γ-CuI by PBEsol → effective mass of electrons 0.14 m_e; vs measured: electron mass 0.3 m_e (γ, zincblende)
TiSSe, sheet, bilayer, parallel stacking, S over Se by PBE+D3(BJ) → electronic DOS in a window of about ±0.2 eV centered on the Fermi energy 0.245 states/eV per atom, bilayer binding energy 0.347 J/m2
rock-salt LiCl in Fm-3m, at 7.5 GPa by HSE06 → calculated minimum direct band gap 8.677 eV; vs measured: LiCl (NaCl structure, Fm-3m) at ambient pressure: band gap 9.5 eV (approximate value)
B2 CoGa in Pm-3m by AM05 → average volume per atom 11.4 A^3/atom; vs measured: volume 11.92 Å³/atom (diffraction)
InS in P63/mmc, sheet, 3-layer by vdW-DF-C09 → energy of cleavage 0.39 J/m2
Sc3Rh4In in Im-3m by r2SCAN → total magnetic moment per atom 0.00 Bohr magnetons per atom
Sr2CuSi2O7 in P-421m by r2SCAN → ρ_calc 4.06 g/cc, energy above the convex hull of competing phases 37 meV atom⁻¹, cohesive energy per atom 5.88 eV atom⁻¹
Ag3F8 in P-1, species: F2 by r2SCAN → F2 removal energy averaged over the entire F2 content 3.36 eV per molecule, maximum mass loss as F2 32.0 %
MoBeB in P-6m2 by PBEsol → resistivity of a square wire of width 8 nm at 300 K 14.9 uOhm cm
fcc Li by r2SCAN → average volume per atom 21.0 A^3/atom; vs measured: volume 21.35 Å³/atom (diffraction)
ZrSi3C2Ge2 in R3m by r2SCAN+rVV10 (remark: doubtful: it includes the strain energy of another functional's geometry) → heat of formation 0.13 eV atom⁻¹
Sr2ZrSnO6 in I4/m by MS2 (remark: doubtful: it includes the strain energy of another functional's geometry) → mixing energy relative to SrSnO3 and SrZrO3 in the I4/mcm structure -17.70 meV atom⁻¹
α-quartz SiO2 in P3221 by LDA (remark: doubtful: it includes the strain energy of another functional's geometry) → heat of formation -3.03 eV atom⁻¹; vs measured: formation enthalpy -911 kJ/mol (α-quartz, 298 K)
Ni2InSbO6 in R3 by r2SCAN+U → heat of formation -1.58 eV atom⁻¹
CsInH4 in I41/amd by r2SCAN+rVV10 → ρ_calc 3.50 g/cc, cohesive energy per atom 2.28 eV atom⁻¹
SrFe2O(BO3)2 in R-3 by r2SCAN → heat of formation -2.35 eV atom⁻¹